Calculated properties

Y5Ta2O12 (C2/m)
functional: r²SCAN
real part of the dielectric function at 633 nm: 3.7
imaginary part of the dielectric function at 633 nm: 0.04

MgZnTe2 (P-4m2), Al atom occupying a Zn lattice site (Al(Zn))
functional: r2SCAN+rVV10 with HSE06 band edges
remark: further charges may be stable
(1+/1−) charge transition level above the VBM: 2.36 eV
(1+/1−) charge transition level below the CBM: 0.18 eV

BaMo(PO4)2 (P-1)
functional: r2SCAN+U and HSE06
strongest IR peak position: 919 cm-1
infrared intensity IIR of the strongest IR-active phonon: 3138 km/mol
total integrated IR intensity: 11909 km/mol
frequency of the highest polar LO mode: 1181 cm-1

BaAgS2 (P4/mmm)
functional: r2SCAN+rVV10
lightness (L*): 64
CIELAB red-green coordinate a*: 6
b* value: 41
CIELAB chroma: 41

Ag15Al4Sn (P4/mmm)
functional: r²SCAN
resistivity × MFP, worst axis: 12.6 ×10⁻¹⁶ Ω m²

Y3Cu4Ge4 (Immm)
functional: r²SCAN
stiffness coefficient c11: 208 GPa
stiffness coefficient c12: 71.1 GPa
stiffness coefficient c13: 51.9 GPa
stiffness coefficient c22: 186 GPa
stiffness coefficient c23: 52.7 GPa
stiffness coefficient c33: 214 GPa

HfZr3O8 (I-42m)
functional: r²SCAN
calculated Eg (direct): 4.78 eV
calculated energy gap including spin-orbit interaction: 4.72 eV

Pt5AlI2 (I4/mmm), (001) surface
functional: r2SCAN+D4
E_vac − EF: 3.98 eV

CoMnSc2O6 (P2_1/c)
functional: r2SCAN+U
stiffness coefficient c44: 100 GPa
stiffness coefficient c55: 67.4 GPa
stiffness coefficient c66: 102 GPa
stiffness coefficient c15: -7.7 GPa
stiffness coefficient c25: -7.3 GPa
stiffness coefficient c35: 6.1 GPa

CuPN2 (I-42d)
functional: GGA-PBEsol
remark: doubtful: two programs disagree under PBEsol
formation energy: -0.27 eV per atom

CuAuCdSiTe4 (I-4)
functional: PET-OMAD-S (machine-learned potential)
polycrystalline shear modulus in the Voigt-Reuss-Hill approximation: 16.94 GPa
modulus of elasticity (Hill average): 45.92 GPa
highest Gamma-point phonon wavenumber of the calculated cell: 336.2 cm-1
energy relative to the composition-weighted average of Cu2CdSiTe4 and Au2CdSiTe4 in their I-42m forms: -0.347 meV/atom
Voigt-Reuss-Hill Poisson ratio ν_VRH: 0.355
longitudinal wave velocity of the polycrystalline aggregate: 3.392 km/s

zinc-blende AlAs (F-43m), Al vacancy
functional: HSE
remark: v_Al(+1) can rearrange into a lower defect; v_Al can rearrange into a lower defect; another spin is within 0.1 eV
μ_spin(q = +1): 0 μ_B

Os2B3 (P6_3/mmc)
functional: PET-OMAD-S (machine-learned potential)
formation energy: -0.26 eV per atom

Sc2Zr (P6_3/mmc)
functional: r²SCAN
maximum magnetic moment on an individual atom: 0.30 μ_B
μ0M: 0.15 T
magnitude of the spin polarization at the Fermi level: 11 %
ferromagnetic stabilization energy relative to the lowest competing magnetic order: 10.5 meV per magnetic atom

HgCd2Se2S (Cmc2_1), Li atom occupying a Hg lattice site (Li(Hg))
functional: DD-RSH-CAM
remark: further charges may be stable
(1+/1−) charge transition level above the VBM: 0.11 eV
(1+/1−) charge transition level below the CBM: 1.48 eV

Y4Ni2Ge4Bi (C2/m)
functional: r²SCAN
g(EF): 0.35 per eV per atom

SrRh2B2 (Fddd)
functional: r2SCAN + SOC
remark: The undoped crystal's own electrons and holes change the coefficient by 10 μV/K or more up to 10²¹ per cm³ at 300 K, up to 10²¹ at 600 K and up to 10²¹ at 900 K, and the second set's often at heavier doping and lower temperature too. Those values hang on the overlap, and on giving electrons and holes the same relaxation time. r2SCAN can close a real gap. HSE06 gives these bands no gap
c-axis electrical conductivity per relaxation time σ/τ of the undoped material at room temperature: 52 ×10¹⁸ per Ω m s
c-axis electrical conductivity per relaxation time σ/τ of the undoped material at 600 K: 61 ×10¹⁸ per Ω m s
c-axis electrical conductivity per relaxation time σ/τ of the undoped material at 900 K: 74 ×10¹⁸ per Ω m s

BeZnSi2P4 (I-4), Ni atom occupying a Zn lattice site (Ni(Zn))
functional: r2SCAN with HSE06 band edges
(1+/0) charge transition level above the VBM: 0.36 eV
(1+/0) charge transition level below the CBM: 1.61 eV
(0/1−) charge transition level above the VBM: 1.19 eV
(0/1−) charge transition level below the CBM: 0.78 eV
(1−/2−) charge transition level above the VBM: 1.90 eV
(1−/2−) charge transition level below the CBM: 0.07 eV

Na2O2·8H2O(001) surface (C2/c), top layer OH2 (out of O2H3), then H, from the bulk band edges
functional: r2SCAN+rVV10
E_vac − E_CBM: 0.83 eV

ZnVCl4 (P2/m)
functional: HSE
calculated Eg (direct): 3.91 eV

CeHg2 (P6/mmm)
functional: r²SCAN
Bader partial charge averaged over Ce sites: 1.33 e
Bader partial charge averaged over Hg sites: -0.66 e

Cr3Rh (Pm-3n)
functional: r²SCAN
reflectivity for light of wavelength 450 nm: 58 %
reflectivity for light of wavelength 550 nm: 58 %
reflectivity for light of wavelength 633 nm: 57 %
reflectivity for light of wavelength 650 nm: 57 %

SrLa2O4 (Fd-3m)
functional: r²SCAN
dimensionless Fröhlich coupling strength for electrons: 2.38
electron polaron binding energy: 145 meV
electron polaron effective mass: 0.82 mₑ
mean polar LO phonon energy: 59 meV

Na2Au2Si (C2/c)
functional: r²SCAN
resistivity × MFP, worst axis: 40.8 ×10⁻¹⁶ Ω m²

Y2RuNiZn (Imm2)
functional: r2SCAN+rVV10
formation energy: -0.42 eV per atom

rocksalt TaN
functional: r²SCAN
average volume per atom: 10.6 Å³/atom
experiment: TaN (P6/mmm): volume 11.31 Å³/atom (diffraction)

Cr2SnTeO8(010) surface (Cmmm), top layer 2 O, then Cr2SnTeO4
functional: r2SCAN+U
azimuthally averaged tensile surface stress: 1.3 N/m

Ca2NCl (R-3m), electrons
functional: HSE06 + SOC
Seebeck coefficient (1e+18 cm⁻³ doping, 600 K): -621 μV/K
Seebeck coefficient (1e+19 cm⁻³ doping, 600 K): -423 μV/K
Seebeck coefficient (1e+20 cm⁻³ doping, 600 K): -231 μV/K
Seebeck coefficient (1e+21 cm⁻³ doping, 600 K): -79 μV/K

Rb3Mn2Cl2F5 (I4/mmm)
functional: r2SCAN+U
hole effective mass mh* in the (001) plane: 20 mₑ
hole effective mass along c: 9.7 mₑ

KNiGa2(PO4)3·2H2O (C2/c), (110) surface, ending in O over H, half a plane of O and P, from the bulk band edges
functional: r2SCAN+U
valence band maximum below the vacuum level: 7.75 eV

TiCoPdAl (F-43m)
functional: r²SCAN
real part of the dielectric function at 633 nm: 9.5
imaginary part of the dielectric function at 633 nm: 21

SrRuO3 (Pnma), (010) surface
functional: r²SCAN
E_surf: 1.34 J/m2